Simulation summary

Holes in Ag2SnSiS4 in Pmn21 was studied in HSE06 + spin-orbit coupling, where its absolute Seebeck coefficient S(T = 600 K) at doping level N = 1e+18 cm⁻³ equals 667 uV/K, its absolute Seebeck coefficient S(T = 600 K) at doping level N = 1e+19 cm⁻³ equals 468 uV/K, its absolute Seebeck coefficient S(T = 600 K) at doping level N = 1e+20 cm⁻³ equals 272 uV/K and its absolute Seebeck coefficient S(T = 600 K) at doping level N = 1e+21 cm⁻³ equals 93 uV/K.
Within r2SCAN+rVV10, SnTe<sub>2</sub> in #11 is found to have a B<sub>0</sub> of 25 GPa.
S vacancy in Sr2Zn2O2SeS in P3m1 was studied in r2SCAN with HSE06 band edges, where its ZPL energy for hole capture by the +1 charge state equals 1.70 eV, its reorganisation energy λ for hole capture by a centre of charge +1 equals 0.93 eV, its mean phonon energy ħω for hole capture at q = +1 equals 28 meV, its lower-bound estimate of the Huang–Rhys parameter S for hole trapping in charge state +1 equals 33.6, its classical barrier ΔE<sub>b</sub> for non-radiative hole capture in the +1 charge state equals 0.16 eV and its luminescence band maximum for radiative capture of a hole by the defect with charge +1 equals 0.78 eV.
Within r2SCAN+rVV10, the hexagonal YSi<sub>2</sub> (10-11)/cubic YH<sub>2</sub> (111) interface is found to have a W<sub>sep</sub> of 1.40 J/m², a shortest nearest-neighbour distance across the interface of 2.11 Å and a contact potential V<sub>c</sub> of 1.17 eV.
SiO<sub>2</sub> in #140 was studied in r2SCAN shifted to the HSE06 gap, where its absorption threshold for vertical transitions at α = 1 μm⁻¹ equals 9.08 eV, its theoretical optical absorption onset relative to E<sub>g</sub> equals 1.82 eV, its absorption threshold for vertical transitions at α = 10 μm⁻¹ equals 9.54 eV, its optical absorption coefficient for vertical transitions at a wavelength of 589 nm equals 0.00 per μm and its ideal PCE at 0.5 μm absorber thickness (direct transitions only) equals 0.0 %.
Within r²SCAN, Pd<sub>2</sub>NiO<sub>4</sub> in #65 is found to have a heat of formation of -0.51 eV per atom.
When GaTiNi2 (Fm-3m) is measured, the formation enthalpy is -170 kJ/mol (by high-temperature direct reaction calorimetry). L21 GaTiNi<sub>2</sub> was studied in B3LYP, where its heat of formation equals -0.53 eV per atom.
Within r²SCAN, Cu6AuAl in P-6m2 is found to have a product of resistivity and electron mean free path along the least favourable axis of 11.8 ×10⁻¹⁶ Ω m².